crystal, space group, case, method, result, measured
monoclinic Ba2Br2CN2, C2/m, -1% biaxial strain in the (001) plane, HSE06+BSE, electron–hole binding energy of the lowest direct excitonic state 1.145 eV; refractive index at λ = 589 nm from the Bethe–Salpeter equation 1.997, -
trigonal In3O2Y9, P-3m1, -, r²SCAN, bulk modulus 72 GPa, -
C4H8CuF2N2O2, P21/c, -, r²SCAN+rVV10, "u_rms(N) along a at 298 K 0.130 Å; RMS atomic displacement (N, b axis, 298 K) 0.193 Å; root-mean-square displacement of nitrogen along the c axis at 298 K 0.155 Å; u_rms(H) along a at 298 K 0.196 Å; RMS atomic displacement (H, b axis, 298 K) 0.240 Å; root-mean-square displacement of hydrogen along the c axis at 298 K 0.191 Å", -
monoclinic CuO8P2Sb, P2_1/m, -, HSE06, calculated VBM–CBM gap 0.99 eV, -
carbon tetrafluoride phase II, -, -, HSE06+D3, length of lattice vector a 8.522 Å; unit cell dimension b 4.309 Å; lattice parameter c 8.379 Å; crystallographic density D_x 2.179 g/cm³; mean NN distance 1.326 Å; conventional-cell β 119.3 deg, "a = 8.435, b = 4.32, c = 8.48 Å (diffraction, on the paper's own axes)"
orthorhombic CGa4O4, Cmc2_1, -, vdW-DF2, formation energy per atom -1.46 eV per atom, -
orthorhombic gallium(III) selenide, Imm2, at 300 K, r²SCAN+rVV10, median phonon MFP for thermal transport 44 nm; median heat-carrier speed 1.9 km s⁻¹; median relaxation time of heat-carrying phonons 23 ps, -
YSbS3, P21/m, "Sb on S's site, site 2e at 0.46 0.25 0.33", r²SCAN+rVV10 with HSE06 band edges, "E_ZPL (electron capture, initial charge 0) 0.77 eV; relaxation energy for electron capture in charge state 0 0.68 eV; average phonon energy ⟨ħω⟩ for electron trapping at a defect of charge 0 11 meV; lower bound to the Huang-Rhys S factor for electron capture at a centre in charge state 0 59.2; configuration-coordinate crossing-point barrier for electron capture by the 0 charge state 0.00 eV", -